DFT results

| Formula | Space group | Case | Method | Remark | Result | experimental value |
|---|---|---|---|---|---|---|
| Ba3La2Ge2Se4 | R-3m | - | r2SCAN+rVV10, for the best-conducting or the mean polarisation | above a zero of ε1 at 1.34 eV that is too damped to count | lowest plasmon energy for the most conductive or the average polarisation 11.54 eV | - |
| Zr6ZnTe2 | P-62m | - | r2SCAN meta-GGA | - | zz component of the Zn electric-field-gradient tensor in its principal axis system -5.25 ×10²¹ V/m²; EFG asymmetry (Zn) 0.00; magnitude of the Zn quadrupole coupling constant 15.5 MHz; highest Zn NQR frequency 4.65 MHz; zz component of the Te electric-field-gradient tensor in its principal axis system -1.27 ×10²¹ V/m²; EFG asymmetry (Te) 0.00 | - |
| film of cubic GaP (110) on cubic LaAlO3 (110) | - | - | r2SCAN+rVV10 | - | ideal work of separation 1.57 J/m2; d_min (film–substrate) 1.96 Å; interface dipole potential step ΔV 1.70 eV | - |
| Tl2Ce2PaS6 | C2/m | - | r2SCAN+rVV10 | - | Ce-projected spin moment magnitude from a calculation with spin-orbit coupling 0.99 Bohr magnetons; Pa-projected spin moment magnitude from a calculation with spin-orbit coupling 0.78 Bohr magnetons; total spin moment (SOC included) 2.91 μB per formula unit | - |
| Sc3Zn3N | Fd-3m | - | r2SCAN meta-GGA | metallic, and in good metals electrons carry most of the heat | κ_el at 300 K from the Wiedemann–Franz relation 7.5 W/m-K; Pugh ratio (K/G) 1.33; P-wave velocity V_P 6.50 km/s; transverse sound velocity 3.99 km/s; Debye velocity 4.40 km/s; Debye temperature (Θ_D) 526 K; minimum lattice thermal conductivity 1.3 W/m-K | - |
| Fr2MnCl4 | I4/mmm | neutral vacancy on the Cl sublattice (VCl) (next to 1 Mn), supercell of 28 atoms | HSE06 hybrid DFT | - | calculated maximum gap around the Fermi energy 3.826 eV; calculated energy gap between occupied and unoccupied states 0.519 eV; total spin magnetic moment of the cell 1 Bohr magnetons; maximum spin magnetic moment on a single atom 4.606 Bohr magnetons | - |
| Sc2Rh3In | P-3m1 | - | r2SCAN meta-GGA | - | electron-phonon coupling strength 0.07; relative contribution of the three lowest phonon branches to λ 15 %; critical temperature for superconductivity 0.00 K; superconducting critical temperature T_c (anisotropic calculation) 0.00 K; Sommerfeld constant γ including the electron-phonon factor (1 + λ) 2.8 mJ/(K² mol of formula units); sum of the spin-up and spin-down DOS at the Fermi energy 0.18 per eV per atom | - |
| In4As2NP | Cm | - | PET-MAD-S 1.6 (machine-learned potential) | - | volume 24.1 Å³ per atom | - |
| BaSrZn3O5 | Amm2 | - | HSE06 hybrid DFT | doubtful | calculated energy band gap 1.28 eV | - |
| Pb2AuI7 | P-1 | - | r2SCAN+rVV10 | - | electron effective mass along c 0.27 m0; conduction-band effective mass at 16° to the b direction 5.0 m0; effective mass of electrons at an angle of 6° to the normal of the (100) plane 12 m0 | - |
| Ag2HgSnSeS3 | Cm | electrons as charge carriers | HSE06+SOC | - | Seebeck coefficient at 600 K and a carrier concentration of 1e+18 cm⁻³ -321 μV/K; Seebeck coefficient at 600 K and a carrier concentration of 1e+19 cm⁻³ -146 μV/K; Seebeck coefficient at 600 K and a carrier concentration of 1e+20 cm⁻³ -49 μV/K | - |
| HfTa5Mo6 | Immm | - | r2SCAN meta-GGA | - | E_form -0.15 eV/atom | - |
| Hg4BeS5 | I-4 | - | HSE06 hybrid DFT | - | calculated E_g^dir 1.21 eV | - |
| gamma-TeO2 | P212121 | Sb at the Te position (SbTe) | r2SCAN with HSE06 band edges | - | (0/-1) charge transition level above the VBM 1.19 eV; (0/-1) charge transition level below the CBM 3.05 eV | - |
| YGa2AlN4 | C2/m | - | DFT (PBEsol) | - | volume 10.7 Å³ per atom | - |
| PrRe2 | P63/mmc | - | r2SCAN meta-GGA | - | mean net atomic charge of Pr from Bader analysis 1.37 e; mean net atomic charge of Re from Bader analysis -0.68 e | - |
| RuGaO4 | P21/c | - | DFT (PBEsol) | - | net magnetic moment μ 0.11 Bohr magnetons per atom | - |
| Au6Zn12Ga | R-3 | - | r2SCAN meta-GGA | - | zz component of the Ga electric-field-gradient tensor in its principal axis system 10.9 ×10²¹ V/m²; EFG asymmetry (Ga) 0.00; magnitude of the Ga quadrupole coupling constant 45.2 MHz; highest Ga NQR frequency 22.6 MHz | - |
| AcAgTeO6 | P312 | - | r2SCAN meta-GGA | - | volume 15.0 Å³ per atom | - |
| BaPdTe | P63/mmc | - | r2SCAN+rVV10 | - | calculated spin-orbit-corrected direct band-gap energy 0.34 eV | - |
| CaC2-type BaO2 | - | - | HSE06 hybrid DFT | - | length of lattice vector a 3.804 Å; cell length c 6.861 Å | a = 3.78 Å (diffraction) |
| Pr2O3 | Ia-3 | at T = 300 K | r2SCAN meta-GGA | - | cutoff frequency for 50% of the phonon heat transport in 100 nm grains 63 cm^-1; cutoff frequency for 90% of the phonon heat transport in 100 nm grains 138 cm^-1 | - |
| Th3P4-type La3Te4 | - | - | optB88-vdW | - | E_form -1.66 eV/atom | - |
| CaI2 | P-3m1 | using the r2SCAN-rVV10 relaxed structure | PBEsol-1/2 | - | calculated E_g^dir 5.69 eV | - |
| LaNi2Ga | Pmma | - | r2SCAN meta-GGA | - | magnitude of the Ga quadrupole coupling constant 19.4 MHz; highest Ga NQR frequency 9.96 MHz | - |
| SrPtZn2 | Cmcm | - | r2SCAN meta-GGA | - | plasma frequency ω_p 4.41 eV; rms electron group velocity at E_F 6.00 ×10⁵ m/s; λ × ρ_0 17.6 ×10⁻¹⁶ Ω m²; minimum plasma frequency 2.86 eV; largest principal plasma frequency 5.29 eV; electrical resistivity times electron mean free path (ρ·λ) for transport along the best axis 14.3 ×10⁻¹⁶ Ω m² | - |
| InSc2Al4N7 | R3m | - | PET-MAD-S 1.6 (machine-learned potential) | without LO-TO splitting | maximum zone-center phonon frequency (no LO-TO splitting) 817 cm^-1 | - |
| olivine-type Mg2SnS4 | - | F at the S position (FS), 8d site (0.17, 0.5, 0.24) | r2SCAN with HSE06 band edges | further charges may be stable | zero-phonon energy for hole capture at a centre of charge -1 1.85 eV; relaxation energy for hole capture in charge state -1 0.71 eV; average phonon energy for hole capture in charge state -1 29 meV; lower bound to the Huang-Rhys S factor for hole capture at a centre in charge state -1 24.8; classical energy barrier for hole capture by multiphonon emission at charge -1 0.45 eV; PL peak position for radiative hole capture by the -1 charge state 1.14 eV | - |
| GaAlAs2O8(01-1) surface | P-1 | - | r2SCAN+rVV10 | - | E_vac − E_CBM (semilocal DFT) 5.81 eV; surface ionization potential (semilocal DFT) 8.16 eV | - |
| MgZn4O5 | Cmc21 | - | r2SCAN meta-GGA | - | net magnetic moment μ 0.00 Bohr magnetons per atom | - |
| Na2USn2S6 | C2/m | - | HSE06 hybrid DFT | - | calculated energy band gap 1.37 eV | - |
| CaZn2Ge2 | P4/nmm | - | r2SCAN meta-GGA | - | Im ε_inter at ħω = 0.5 eV 23; Im ε_inter at ħω = 0.75 eV 18; Im ε_inter at ħω = 1 eV 12; Im ε_inter at ħω = 1.25 eV 7.6; Im ε_inter at ħω = 1.5 eV 7.0; Im ε_inter at ħω = 2 eV 20 | - |